DFT results

## AuLa (space group Cmcm, no. 63)
r²SCAN results
resistivity times mean free path along worst axis: 18.3 ×10⁻¹⁶ Ω m²

## VCu₂KSe₄ (space group Ama2, no. 40)
an optimally tuned hybrid with spin-orbit coupling results
theoretical band gap: 1.98 eV

## ErTlSe₂ (space group R3̄m, no. 166), 300 K
r2SCAN+rVV10 results
cubic forces at classical thermal displacements percent of harmonic: 21
four phonon percent of heat carrying phonons scattering: 21
tunnelling percent of conductivity: 4

## TaScC₂ (space group R3̄m, no. 166)
LDA results
theoretical band gap: 0.00 eV

## ErCeTe₃ (space group Cmcm, no. 63)
r2SCAN+rVV10 results
remark: 4f levels left out
energy above hull: 7 meV/atom
density: 7.02 g/cm³
net moment without the 4f moments of Er: 0.00 μB per formula unit

## InRh₂Y₂ (space group Immm, no. 71)
r2SCAN+D3(BJ) results
energy of formation: -0.86 eV per atom

## MgGa2SnN4 (space group I-42m), holes
HSE06 with spin–orbit coupling results
highest power factor over relaxation time (300 K): 22 ×10¹⁰ W/(m K² s)
highest power factor over relaxation time (600 K): 61 ×10¹⁰ W/(m K² s)
highest power factor over relaxation time (900 K): 97 ×10¹⁰ W/(m K² s)

## La₂MgSiO₆ (space group R3̄, no. 148), biaxially strained by -3.6% in the (0001) plane
SCAN results
theoretical smallest direct gap: 4.238 eV

## SnPtO₄ (space group I4₁md, no. 109)
r²SCAN results
shear modulus: 86.2 GPa
Young's modulus: 230 GPa
Poisson ratio: 0.33
density: 9.10 g/cm³
hydrostatic bulk modulus: 225 GPa
universal anisotropy index: 4.7

## stannite SnBeCu₂S₄, H in an interstitial position (Hᵢ), Δμ at the growth limit of lowest defect ΔH_f
r2SCAN with HSE06 band edges results
remark: further charges may be stable
formation energy with Fermi level at valence band top (charge +1): 1.05 eV
formation energy with Fermi level at valence band top (charge -1): 2.85 eV

## SrFeO3 (space group C2/m)
r2SCAN+U results
theoretical whole band gap of the insulating spin: 0.83 eV

## InLaS₃ (space group Pnma, no. 62)
GGA-PBEsol results
transverse speed of sound in a polycrystal: 2.248 km/s
elastic Debye temperature: 264.8 K

## MnCdBi₂O₆(011̄2) surface (space group R3, no. 146)
r2SCAN+U results
surface energy: 0.61 J/m²

## CaAgSbTe3 (space group P21/m), La on Ca's site
HSE06 results
remark: further charges may be stable
transition level above valence band (+1/-1): 1.18 eV
transition level below conduction band (+1/-1): 0.04 eV

## SnBSe₃ (space group P1, no. 1)
r2SCAN+rVV10 results
energy above hull: 121 meV/atom
cohesive energy: 3.81 eV/atom
density: 4.93 g/cm³
formation energy with spin-orbit coupling: -0.235 eV/atom

## Sn₂BaTe₃ (space group P3̄m1, no. 164)
PET-OMat-S (machine-learned potential) results
lowest optical phonon at the zone centre (negative if imaginary): 21.22 cm⁻¹

## Zr₂In₂MnS₆(001) surface (space group C2/m, no. 12), terminated by half a plane of In, with 3 S beneath, from the bulk band edges
HSE06 results
surface ionization energy: 4.46 eV

## Ag2GeTe2O (space group Cmc21)
MACE-MPA-0 (machine-learned potential) results
lowest optical phonon at the zone centre (negative if imaginary): 28.75 cm⁻¹

## NbTi₈ (space group C2/m, no. 12), double counting: fixed, bands: pbesol, kelvin: 600
PBEsol+DMFT at 600 K with a fixed double counting, paramagnetic results
paramagnet's gap by DMFT: 0.0 eV
mass enhancement by DMFT: 1.20
electronic heat capacity coefficient γ by DMFT, per formula unit: 32.6 mJ/(mol K²)
paramagnet's largest lasting local moment along one axis by DMFT: 0.20 μB
largest instantaneous local moment along one axis by DMFT: 1.80 μB

## AlTiZr₂ (space group Fm3̄m, no. 225)
r²SCAN results
site moments (Zr): 0.17 μB
site moments (Ti): 1.61 μB
site moments (Al): -0.07 μB

## In₂Ru (space group Fddd, no. 70)
r²SCAN results
net moment: 0.00 μB per atom

## LuFeBC (space group Pmc21)
r²SCAN results
size of the spin polarisation at Fermi level: 25 %
lead of parallel spins over the best other order: 33 meV per magnetic atom

## Tl3Ga3SeS2Te3 (space group P1)
LDA results
remark: doubtful: the gap is so narrow that the bands may be inverted
hole mass (harmonic mean over directions): 0.215 m_e

## RhNi₃Y₄ (space group Pmm2, no. 25)
r²SCAN results
energy of formation: -0.49 eV per atom

## Ga₃IrLa₂ (space group Cm, no. 8)
r²SCAN results
electrons per atom (filled shells, La 5d): 2.1
band centre from the Fermi level (filled shells, La 5d): -2.33 eV
electrons per atom (filled shells, La 4f): 0.2
band centre from the Fermi level (filled shells, La 4f): -1.54 eV
electrons per atom (filled shells, Ir 5d): 8.0
band centre from the Fermi level (filled shells, Ir 5d): -2.52 eV

## AlN (space group Fm-3m), Ag substituting for Al, 1 in 27
PBEsol+SOC results
remark: doubtful: the moment doesn't fit the electron count, so bands are partly filled on this k-mesh
net spin moment of the cell: 1.438 μB
largest spin moment on one atom: 0.442 μB
largest orbital moment on one atom, in size: 0.045 μB

## FeSc₃O (space group Pm3̄m, no. 221), biaxially strained by -0.5% in the (111) plane
AM05 results
net moment: 0.24 μB per atom

## half-Heusler lithium zinc phosphide
LAK results
volume: 16.0 Å³ per atom
experiment: volume 16.08 Å³/atom (diffraction)

## PdNdKO₃ (space group C2/m, no. 12)
r²SCAN results
mean phonon frequency (K): 137 cm-1
mean phonon frequency (Nd): 136 cm-1
mean phonon frequency (Pd): 193 cm-1
mean phonon frequency (O): 380 cm-1

## In₁₂RhLa₄ (space group Im3̄m, no. 229)
r²SCAN results
states at the Fermi level: 0.33 per eV per atom

## SnCu₂Te₃ (space group Imm2, no. 44)
r²SCAN results
volume: 28.7 Å³ per atom

## ordered Mg₀.₅Cd₀.₅Se (space group R3m, no. 160)
PBEsol on HSE06 bands with spin–orbit coupling results
hole mobility at 300 K (in the basal plane): 50.60 cm²/(V s)
hole mobility at 300 K (along c): 10.64 cm²/(V s)
hole mobility at 300 K (along the stress): 10.64 cm²/(V s)
hole mobility at 300 K (across the stress, on average): 50.60 cm²/(V s)